Calculated properties

We ran PBEsol on NiCo4Pd in No. 10 and found that its lowest optical phonon at the zone centre (negative if imaginary) is 104.4 cm⁻¹. We ran r²SCAN on FeB (iron monoboride) in No. 63 and found that its interband ε2 (0.5 eV) is 41, its interband ε2 (0.75 eV) is 33, its interband ε2 (1 eV) is 24, its interband ε2 (1.25 eV) is 21, its interband ε2 (1.5 eV) is 18 and its interband ε2 (2 eV) is 16. We ran r²SCAN on NaIn2Se2 in No. 166 (spin-orbit: if heavy) and found that its phonon-limited resistivity at 300 K along the best direction in r2SCAN, with any correction for spin-orbit coupling is 85.46 μΩ cm, its ratio of the highest to the lowest resistivity by direction in r2SCAN, with any correction for spin-orbit coupling is 6.51, its phonon-limited resistivity at 77 K by Ziman's formula in r2SCAN, with any correction for spin-orbit coupling is 26.63 μΩ cm, its rise of the phonon-limited resistivity with temperature at 300 K in r2SCAN, with any correction for spin-orbit coupling is 0.341 % per K, its Drude lifetime of the electrons at 300 K is 6.6 fs and its plasma energy in r2SCAN is 2.50 eV. When Ag2ZnO4 in No. 88 is calculated with r2SCAN+SOC (remark: The undoped crystal's own electrons and holes change the coefficient by 10 μV/K or more up to 10¹⁹ per cm³ at 900 K, and the second set's often at heavier doping and lower temperature too. Those values, of which some even have their sign reversed, hang on the gap, and on giving electrons and holes the same relaxation time. r2SCAN usually makes a gap too narrow. HSE06 gives these bands a gap of 2.18 eV), the undoped Seebeck coefficient (600 K) is -131 μV/K and the undoped Seebeck coefficient (900 K) is -106 μV/K. We ran r2SCAN+SOC on Ag2In2GeSe6 in No. 9 (remark: The undoped crystal's own electrons and holes change the coefficient by 10 μV/K or more up to 10¹⁹ per cm³ at 900 K, and the second set's often at heavier doping and lower temperature too. Those values, of which some even have their sign reversed, hang on the gap, and on giving electrons and holes the same relaxation time. r2SCAN usually makes a gap too narrow. HSE06 gives these bands a gap of 1.34 eV) and found that its undoped conductivity over relaxation time (600 K) is 0.0019 ×10¹⁸ per Ω m s and its undoped conductivity over relaxation time (900 K) is 0.050 ×10¹⁸ per Ω m s. We ran r2SCAN+U on MgMnAsO6 in No. 163 and found that its electrons per atom (filled shells, Mn 3d) is 4.8, its band centre from the Fermi level (filled shells, Mn 3d) is -4.01 eV, its electrons per atom (filled shells, As 4s) is 0.6, its band centre from the Fermi level (filled shells, As 4s) is -9.28 eV, its electrons per atom (filled shells, As 4p) is 1.1 and its band centre from the Fermi level (filled shells, As 4p) is -5.61 eV. When Mn2TiO4 (manganese orthotitanate) in No. 95 (at 300 K) is calculated with r2SCAN+U, the frequency below which heat is carried (50%) is 55 cm-1 and the frequency below which heat is carried (90%) is 101 cm-1. We ran r²SCAN on Li2Pd3B in No. 212 and found that its volume is 12.9 Å³/atom. Experiment gives it a volume of 12.83 Å³/atom (diffraction). We ran r2SCAN+rVV10 on Cs2NaBi in P63/mmc and found that its rms displacement along one axis at 298 K (Cs) is 0.180 Å, its rms displacement along one axis at 298 K (Na) is 0.191 Å and its rms displacement along one axis at 298 K (Bi) is 0.150 Å. We ran r2SCAN shifted to the HSE06 gap on CsIrZnH6 in No. 149 and found that its onset of direct absorption at 1 per μm is 4.10 eV, its theoretical onset above band gap is 0.31 eV, its onset of direct absorption at 10 per μm is 4.32 eV, its direct absorption at 589 nm is 0.00 per μm and its efficiency of an ideal solar cell 0.5 μm thick by direct absorption is 0.0 %. We ran r²SCAN on LiSrC3O3N3 in No. 15 (at 600 K) and found that its frequency below which heat is carried in 100 nm grains (50%) is 67 cm-1 and its frequency below which heat is carried in 100 nm grains (90%) is 219 cm-1. We ran HSE06 on ZnGeF4 in No. 2 and found that its theoretical least direct gap is 5.28 eV and its theoretical band gap with spin-orbit coupling is 5.27 eV. When TlNiPuS3 in No. 63 is calculated with r²SCAN, the site moments (Ni) is -1.02 μB and the site moments (Pu) is 4.24 μB. We ran r2SCAN+rVV10 on BeO(11-20) (P63mc) on top of TiO2(100) (P42/mnm) and found that its work of separation is 0.908 J/m², its shortest distance across is 1.56 Å and its interface dipole is -0.330 eV. We ran HSE06+SOC on conduction electrons in Mg5CdO6 in No. 12 and found that its highest power factor over relaxation time (300 K) is 2.4 ×10¹⁰ W/(m K² s), its highest power factor over relaxation time (600 K) is 6.6 ×10¹⁰ W/(m K² s) and its highest power factor over relaxation time (900 K) is 12 ×10¹⁰ W/(m K² s). When the (110) surface of Ti3W2Zn in P4/mmm (4.5 Å film) is calculated with HSE06, the theoretical band gap is 0.00 eV. We ran PBEsol on a (0 0 1) slab of Tl2CdGeSe4 in No. 121 (6.7 Å film) and found that its work function is 5.36 eV. When La2RuIr3Ga4 in No. 115 is calculated with r²SCAN, the nearest neighbours (Ir–Ga) is 2.49 Å, the nearest neighbours (Ru–Ga) is 2.49 Å and the nearest neighbours (La–Ru) is 3.18 Å. When C15H13FO2 in No. 2 is calculated with r2SCAN+rVV10, the theoretical band gap is 3.30 eV. We ran r2SCAN+rVV10 on Cu2SnTe3(121) (Imm2) on top of SrGa4O7(100) (C2/c) and found that its shortest distance across is 2.13 Å and its interface dipole is -0.96 eV. We ran r2SCAN+U on MgCoF4 in No. 109 (at 300 K) and found that its frequency below which heat is carried (50%) is 93 cm-1 and its frequency below which heat is carried (90%) is 237 cm-1. When B2 CaPd is calculated with r²SCAN, the strongest Raman line efficiency is 0 ×10⁻⁹ per cm per sr and the total Raman efficiency is 0 ×10⁻⁹ per cm per sr. We ran r2SCAN+U on Ca5MnO6 in No. 12 (at 300 K) and found that its lattice thermal conductivity (a) is 4.6 W/(m K), its lattice thermal conductivity (b) is 6.4 W/(m K) and its lattice thermal conductivity (c) is 5.1 W/(m K). We ran r²SCAN on Ni5Ir10Au3 in No. 123 (remark: the magnetic order is undecided) and found that its net moment is 0.00 μB/atom. When a germanium vacancy in Rb3GePSe7 in No. 2 is calculated with HSE06, the transition level above valence band (0/-2) is 1.62 eV and the transition level below conduction band (0/-2) is 0.88 eV. We ran r²SCAN on Rh as a dilute alloying solute in tetragonal moly disilicide (remark: it replaces Mo) and found that its heat of solution at saturation is 1.55 eV and its change of volume is -0.7 Å³ per solute atom. We ran PBEsol on ordered MoSi0.5Ge0.5 in No. 47 (remark: without LO-TO splitting) and found that its top optical phonon is 350 cm-1. When Mg2TaVO6 in R3 is calculated with r2SCAN+U and HSE06, the highest polar longitudinal frequency is 813 cm-1. We ran r²SCAN on MgHf3P4 in No. 13 and found that its nearest neighbours (Mg–P) is 2.60 Å and its nearest neighbours (Hf–P) is 2.61 Å. When WMo3Te2Se4S2 in P3m1 is calculated with r2SCAN+rVV10, the bulk modulus is 51 GPa. We ran r²SCAN on Sr2Ni4BiSb3 in P-4m2 and found that its absorption of a small sphere in water (400 to 700 nm) is 22 μm²/μm³ and its absorption of a small sphere in water (700 to 1350 nm) is 8.8 μm²/μm³. When PbZnSe2 in No. 186 is calculated with HISS, the theoretical band gap is 1.57 eV.